Simulation summary

TiZrSn2Bi2 (#99) by DFT-r2SCAN → V/N 24 Å³ per atom
Ir8W7Se36 (#143), no spin by r²SCAN+rVV10 → V/N 21 Å³ per atom
TaNbCo2Si2 (#115) by DFT-HSE06 → V/N 14 Å³ per atom
Hf2O3Se (R-3m) by r²SCAN+rVV10 → V/N 15 Å³ per atom
Y3BO6 (Cmc21) by DFT-r2SCAN → V/N 12 Å³ per atom
TaNbAsP3 (#1) by SevenNet-0 (machine-learned potential) → V/N 17 Å³ per atom
Rb3Pd4F12 (#229) by r²SCAN+rVV10 → V/N 16 Å³ per atom
Y5NbN6 (#12) by DFT-r2SCAN → V/N 14 Å³ per atom
Rb3Pu(AsO4)2 (C2/m) by DFT-r2SCAN → V/N 18 Å³ per atom
La2YCd (#123) by DFT-PBEsol (remark: doubtful: two programs disagree under PBEsol) → V/N 29 Å³ per atom
Y2SnGe (C2/m), 4 + 4 superlattice by DFT-r2SCAN → V/N 25 Å³ per atom
Y2Sc2O (#123), at 8 GPa by DFT-r2SCAN → V/N 20 Å³ per atom
MnIn3O6 (R-3) by r²SCAN+U → V/N 12 Å³ per atom
Ruddlesden-Popper Ba2SnO4 (#139), +4.5% uniaxial strain along [100] by MS1 → V/N 17 Å³ per atom [measured: unstrained Ba2SnO4 (I4/mmm): volume 16.17 Å³/atom (diffraction)]
Cd3Hg3Se2Te4 (Cm), +2.4% uniaxial strain along [010] by PET-MAD-S 1.6 (machine-learned potential) → V/N 33 Å³ per atom
VRuF6 (#148) by PET-OMat-S (machine-learned potential) → V/N 13 Å³ per atom
Cd2Zn4S5Se (#160) by DFT-HSE06 → V/N 22 Å³ per atom
Ca2MgAu (#65) by DFT-PBEsol → V/N 26 Å³ per atom
Ti4PdAl5 (#123) by DFT-r2SCAN → V/N 16 Å³ per atom
ScGaAl2O6 (#33) by DFT-r2SCAN → V/N 10 Å³ per atom
NiPt12O16 (#2) by r²SCAN+U → V/N 12 Å³ per atom
Sr2Ag3Ga5 (#72) by DFT-r2SCAN → V/N 22 Å³ per atom
PtPdGe4 (#123) by AM05 → V/N 18 Å³ per atom
Ba3MoS6 (Pbcn) by DFT-r2SCAN → V/N 30 Å³ per atom